Calculated properties

weberite-type La3NbO7 [No. 62] / r2SCAN meta-GGA / shear modulus G: 60.7 GPa / Young's modulus (Y): 154 GPa / Poisson's ratio: 0.27 / D_calc: 6.20 g/cm³ / B: 101 GPa / universal anisotropy index A^U: 0.63; vs observed: Poisson's ratio = 0.267 (polycrystal, 97.3% dense, ultrasonic pulse-echo)
Ag1 Al3 As2 Te2 [No. 115], point defect Si_Al, 1d site at (0, 0, 0.5) / r2SCAN+rVV10 with HSE06 band edges / number of singly occupied orbitals in the +1 charge state: 0.00 / number of singly occupied orbitals in the 0 charge state: 1 / number of singly occupied orbitals in the -1 charge state: 0.00
Be1 N2 Ti1 [No. 33] / r2SCAN meta-GGA / net magnetic moment μ: 0.00 μB/atom
SrMgCu4 [F-43m] / r2SCAN meta-GGA / ε_2^inter(0.5 eV): 97 / ε_2^inter(0.75 eV): 48 / ε_2^inter(1 eV): 24 / ε_2^inter(1.25 eV): 20 / ε_2^inter(1.5 eV): 21 / ε_2^inter(2 eV): 12